{"formula": "La5Si2Bi", "sg": "I4/mcm", "xc": "DFT-r2SCAN", "μ0M [T]": 0.099, "P(EF) [%]": 36}
{"formula": "Nb3V", "sg": "Fm-3m", "xc": "DFT-r2SCAN", "unscreened plasma energy of the conduction electrons [eV]": 4.36, "lowest volume plasmon energy Ep [eV]": 10.47, "−ε1/ε2 at 633 nm": 0.06, "percentage of solar radiation absorbed by an opaque slab [%]": 33, "T_vis of a 10 nm film [%]": 18, "average interband ε₂ between 800 and 2500 nm": 65}
{"formula": "PbErCuSe3", "sg": "Pnma", "xc": "r2SCAN shifted to the HSE06 gap", "remark": "4f levels left out", "theoretical onset–gap separation (E_onset − E_gap) [eV]": 0.20, "optical absorption edge at 10 μm⁻¹ (direct transitions only) [eV]": 2.69, "589 nm absorption coefficient due to k-conserving transitions [per μm]": 0.00, "ideal solar cell efficiency for a 0.5 μm thick absorber with direct absorption only [%]": 16.1}
{"formula": "La2Pt2SbP", "sg": "P3m1", "xc": "DFT-r2SCAN", "electronic density of states at the Fermi level N(EF) [per eV per atom]": 0.34}
{"formula": "Ge/AlAs1−xPx (x = 0.0625), strained to Ge (110)", "xc": "HSE06 + spin-orbit coupling", "valence band offset ΔEv (positive if lower in the second layer) [eV]": 1.29, "theoretical Eg(first layer) [eV]": 0.716, "theoretical Eg(second layer) [eV]": 1.98}
{"formula": "Zr5Al3N", "sg": "P6_3/mcm", "xc": "DFT-r2SCAN", "ε1 at 633 nm": -1.3, "ε″(633 nm)": 19}
{"formula": "NiSnTe3", "sg": "Pnma", "xc": "r2SCAN+rVV10", "cell volume per atom [Å³ per atom]": 26.1}
{"formula": "LaPO4", "sg": "P21/c", "case": "on the r2SCAN structure", "xc": "RPA", "K0 [GPa]": 126, "expt.": "bulk modulus = 117 GPa (polycrystal)"}